{"formula": "Mg2CdZn2S5", "sg": "I-4m2", "xc": "DFT (r2SCAN)", "powder d [pm/V]": 5.00, "largest d with pump and harmonic polarised alike [pm/V]": 6.83, "Miller ratio [pm/V]": 0.099}
{"formula": "LaYFe2Ge4", "sg": "Pm", "xc": "DFT (r2SCAN)", "mean Bader charge (La) [e]": 1.46, "mean Bader charge (Y) [e]": 1.69, "mean Bader charge (Fe) [e]": -0.10, "mean Bader charge (Ge) [e]": -0.74}
{"formula": "film of HfZrO₄(001) [P2₁] [ferroelectric hafnia (100)] on Ca₂Sn(001) [Pnma], lattice match 2", "xc": "r2SCAN+rVV10", "work of separation [J/m²]": 1.53, "shortest distance across [Å]": 2.18, "interface dipole [eV]": 0.711}
{"formula": "CuTaO₃", "sg": "C2/m, monoclinic", "xc": "hybrid DFT (HSE06)", "calculated least direct gap [eV]": 2.93, "measured": "CuTaO3 (R-3c): band gap = 2.23 eV (powder, diffuse reflectance)"}
{"formula": "H3SBr", "sg": "R3m", "case": "+3% uniaxial strain along [1-100], other dimensions held", "xc": "PBEsol+D4", "lowest optical phonon at the zone centre (negative if imaginary) [cm⁻¹]": 94.76}
{"formula": "HfO2", "sg": "Pca21", "case": "Mg on Hf's site next to a vacancy of O", "xc": "hybrid DFT (HSE06)", "remark": "the host may rearrange around Mg_Hf–v_O(+2)", "metastable transition level above valence band (+2/+1) [eV]": 1.55, "metastable transition level below conduction band (+2/+1) [eV]": 4.53}
{"formula": "MgCd₂Se₂S", "sg": "Cmc2₁, orthorhombic", "case": "substitutional aluminum on the magnesium site", "xc": "hybrid DFT (HSE06)", "transition level above valence band (+1/0) [eV]": 2.43, "transition level below conduction band (+1/0) [eV]": 0.04}
{"formula": "Ba2Ni4InSn", "sg": "P-3m1", "xc": "DFT (r2SCAN)", "reflectance (450 nm) [%]": 49, "reflectance (550 nm) [%]": 51, "reflectance (633 nm) [%]": 47, "reflectance (650 nm) [%]": 46}
{"formula": "MgMn₂FeC", "sg": "P4/mmm, tetragonal", "xc": "DFT (r2SCAN)", "formation energy [eV/atom]": 0.01}
{"formula": "phosgenite-type lead bromocarbonate", "xc": "r2SCAN shifted to the HSE06 gap+SOC", "refractive index at long wavelengths": 2.25, "electronic permittivity": 5.05, "refractive index at 589 nm": 2.37, "birefringence at long wavelengths": 0.047, "birefringence at 589 nm": 0.072, "Abbe number": 13}
{"formula": "Bi₄V₂O₁₁", "sg": "P1̄, triclinic", "case": "substitutional nitrogen on the oxygen site, 1a position with (x, y, z) = (0, 0, 0)", "xc": "r2SCAN with HSE06 band edges", "unpaired electrons (charge +3)": 0.00, "unpaired electrons (charge +2)": 1, "unpaired electrons (charge +1)": 0.00, "unpaired electrons (charge -1)": 0.00}
{"formula": "CaY₃Ru", "sg": "P2₁/m, monoclinic", "xc": "DFT (r2SCAN)", "plasma frequency [eV]": 1.92, "rms Fermi velocity [×10⁵ m/s]": 2.01, "resistivity times mean free path [×10⁻¹⁶ Ω m²]": 29.4, "lowest plasma frequency [eV]": 1.67, "highest plasma frequency [eV]": 2.28, "resistivity times mean free path along best axis [×10⁻¹⁶ Ω m²]": 22.1}
{"formula": "Bi₂W₃O₁₀(TeO₃)₂", "sg": "C2/c, monoclinic", "xc": "DFT (r2SCAN)", "vibrational free energy (50 K) [meV/atom]": 66, "vibrational free energy (100 K) [meV/atom]": 63, "vibrational free energy (200 K) [meV/atom]": 51, "vibrational free energy (298 K) [meV/atom]": 32, "vibrational free energy (600 K) [meV/atom]": -63, "vibrational free energy (1000 K) [meV/atom]": -245}
{"formula": "Mg₈Pt₂Ag", "sg": "C2/m, monoclinic", "xc": "DFT (r2SCAN)", "colour CIELAB (L*)": 91, "colour CIELAB (a*)": 1, "colour CIELAB (b*)": 0.00, "colour CIELAB (C*)": 1}
{"formula": "MgTi(BO₃)₂(011̄2) slab", "sg": "R3̄, rhombohedral", "xc": "r2SCAN+U", "surface energy [J/m2]": 0.83}
{"formula": "Zr2TiAg", "sg": "P4/mmm", "xc": "DFT (r2SCAN)", "states at the Fermi level [per eV per atom]": 0.80}